Simulation summary

compound  symmetry  experimental value  method  calculated min. direct gap [eV]
tetradymite-type Sb2Te2Se  R-3m, no. 166  band gap = 0.34 eV (296 K, optical transmission)  HSEsol  0.21